DFT results

MgZnSe2 [R-3m], (0001) in-plane biaxial strain of +1% by DFT (PBEsol) => lattice parameter a 3.831 Å, unit-cell edge length c 18.46 Å, mass density 5.256 g/cm³, ⟨d_NN⟩ 2.676 Å, minimum first-shell coordination distance d_min of Mg 2.732 Å, maximum distance from Mg to its first-shell neighbors 2.732 Å
HgZnO2 [R3m] by DFT (PBEsol) => lattice parameter a 3.331 Å, unit-cell edge length c 17.80 Å
NaZnAs [P4/nmm], (001) in-plane biaxial strain of -1.5% by DFT (PBEsol) => lattice parameter a 4.061 Å, unit-cell edge length c 7.109 Å, mass density 4.625 g/cm³, ⟨d_NN⟩ 2.713 Å, minimum first-shell coordination distance d_min of As 2.557 Å, maximum distance from As to its first-shell neighbors 2.557 Å; vs observed: unstrained NaZnAs (P4/nmm): a = 4.176 Å
thallium bismuth selenide [C2/m] by DFT (PBEsol) => lattice parameter a 7.345 Å, b 4.242 Å, unit-cell edge length c 7.784 Å, mass density 8.244 g/cm³, ⟨d_NN⟩ 3.011 Å, average nearest-neighbor distance around Se (CN = 6) 3.071 Å